Simulation summary

Ag₂Mg₃Sr₄ [#12] | DFT (r2SCAN) | second-order elastic constant C46 -4.2 GPa
Ba2Ag6In [P-3m1] | DFT (r2SCAN) | lattice parameter a 6.406 Å | c-axis lattice parameter 6.320 Å | mass per unit volume 7.664 g/cc | mean nearest-neighbour distance 2.986 Å
VBe₂CsF₈ [#148] | r2SCAN+U | NV (300 K) 2e+21 cm⁻³ | splitting between the top valence band and the next same-spin band 0.00 eV | magnitude of the VBM offset between spin channels 2.37 eV
Al₂SrP₂ [#194], at 600 K | DFT (r2SCAN) | phononic part of the thermal conductivity 5.4 W/(m K) | κL (isotopically pure) 5.4 W/(m K) | lattice thermal conductivity at a crystallite size of 100 nm 3.7 W/(m K) | lattice thermal diffusivity αL 3.1 mm²/s | heat capacity at constant volume (Cv) 1.76 MJ/(m³ K) | specific-heat-weighted anharmonic phonon linewidth in percent of frequency 1.9
Bi₅Y₆Sb [#12] | r2SCAN+rVV10 | second-order elastic constant C11 108 GPa | second-order elastic constant C12 31.0 GPa | second-order elastic constant C13 43.9 GPa | second-order elastic constant C22 109 GPa | second-order elastic constant C23 44.0 GPa | second-order elastic constant C33 95.4 GPa
BaHI [#129] | r2SCAN+rVV10 | bulk/shear modulus ratio 1.66 | longitudinal wave velocity 3.21 km s⁻¹ | shear wave velocity 1.86 km s⁻¹ | mean sound velocity vm 2.06 km s⁻¹ | Debye temperature (ΘD) 201 K | minimum lattice thermal conductivity 0.41 W/(m K)
MnRuAs4 [P2/m] | DFT (r2SCAN) | E_form -0.3 eV per atom
PdMgSr₄ [#216], wavelength: 633, thickness: 10 | r2SCAN, from the optical spectrum | Drude plasma frequency 1.84 eV
Ir₆WZr [#187] | DFT (r2SCAN) | plasma frequency 4.91 eV | square root of the mean-square Fermi velocity 5.98 ×10⁵ m/s | resistivity–mean free path product (ρλ) 12.8 ×10⁻¹⁶ Ω m² | lowest plasma frequency ωp 4.66 eV | ħω_p (max) 5.38 eV | ρλ along the most favorable axis 10.1 ×10⁻¹⁶ Ω m²
Ga₄Au₃PtLa₂ [#115] | DFT (r2SCAN) | elastic shear modulus 30.4 GPa | modulus of elasticity in tension 83.4 GPa | Poisson's ratio ν 0.37 | mass per unit volume 10.9 g/cc | bulk modulus under hydrostatic loading 106 GPa | elastic anisotropy (universal index) 0.54
Zn₃PtPd₄ [#47] | DFT (r2SCAN) | plasma frequency 5.27 eV | square root of the mean-square Fermi velocity 7.21 ×10⁵ m/s | resistivity–mean free path product (ρλ) 13.3 ×10⁻¹⁶ Ω m² | lowest plasma frequency ωp 4.68 eV | ħω_p (max) 6.04 eV | ρλ along the most favorable axis 10.6 ×10⁻¹⁶ Ω m²
Al₈Mn₄Ca (100) surface [#139], Al termination above Al and 4 Mn | DFT (r2SCAN) | E_vac − EF 4.4 eV
Gd₂Ge₂O₇ [#2] | DFT (r2SCAN) | mean Bader effective charge QB of Gd 2.25 e | mean Bader effective charge QB of Ge 2.45 e | mean Bader effective charge QB of O -1.34 e
GaS [#166], +1.12% shear strain between [1-100] and [0001] | PBEsol+D3 | calculated direct band gap 1.504 eV [observed: GaS (3-layer polytype, R-3m): band gap = 2.55 eV (film, room-temperature photoluminescence)]
Pm-3m RbAu(110) on Fm-3m Mg2Sn(110) | r2SCAN+rVV10 | W_sep 0.793 J m-2 | shortest distance across the interface 2.67 Å | interface dipole potential -1.61 eV
LaNi3Ag2 [Cmmm] | DFT (r2SCAN) | cell volume per atom 17 Å3/atom
Ni₂CoMo (100) surface [#139], 8.7 Å film | DFT (PBEsol) | density of states within about 0.2 eV of the Fermi energy 1.168 states/eV per atom
HfPd5 [Cmmm], on the lattice of VPd5 | DFT (PBEsol) | density of states within about 0.2 eV of the Fermi energy 0.439 states/eV per atom
RhFeZnO₄ [#74] | hybrid DFT (HSE06) | calculated Eg^dir 2.32 eV
SnGe₄C [#119], at 2 GPa | DFT (r2SCAN) | cell volume per atom 20 Å3/atom
InAg₂F₅ [#63] | N12 (remark: doubtful: it includes the strain energy of another functional's geometry) | E_form -1.8 eV per atom
VCr₃GaSe₈ [#160] | DFT (r2SCAN) | 4s orbital population per Ga atom (occupied states) 1.1 | occupied Ga 4s band centre relative to EF -7.99 eV | 4p orbital population per Ga atom (occupied states) 1.7 | 3d orbital population per Cr atom (occupied states) 4.8 | occupied Cr 3d band centre relative to EF -2.50 eV | 3d orbital population per V atom (occupied states) 3.7
ZnBa₃ON₂ [#123], K-on-Ba substitution, site 1a at 0 0 0 | r2SCAN with HSE06 band edges | E(0/-1) - E_VBM 0.00 eV | E_CBM - E(0/-1) 1.29 eV
amorphous In₀.₇₈Ga₀.₁₇Sn₀.₀₅O₁.₅₂₅ | r2SCAN+rVV10 (remark: a learned potential made the glass) | dens. 6.68 g/cc